Experimental results

Experiments find that EuLiSb (Pnma, 12 atoms per cell, single crystal, 200 K, single-crystal X-ray diffraction) has a volume of the unit cell of 316.6 Å³.
Experiment gives NiS (B13 millerite, R3m, hexagonal axes, 18 atoms per cell) a volume of the unit cell of 250.9 Å³.
Experiment gives Al2Cu (θ (tetragonal), I4/mcm, Z = 4, precipitate in Al alloy matrix) a volume of the unit cell of 179.4 Å³.
Experiment gives C8H12FeN2O2S2 (P-1, 27 atoms per cell, 100 K, diffraction) a volume of the unit cell of 313.4 Å³.
Experiments find that LuAl8Fe4 (I4/mmm, Z = 2, diffraction) has a volume of the unit cell of 384 Å³.
Experiment gives PtMnSb (C1b, F-43m, Z = 4, bulk) a volume of the unit cell of 238.4 Å³.
Experiments find that NbO (Pm-3m, Z = 3, X-ray diffraction) has a volume of the unit cell of 74.62 Å³.
Experiments find that CeO2 (Fm-3m, Z = 4, 295 K, diffraction) has a volume of the unit cell of 158.3 Å³.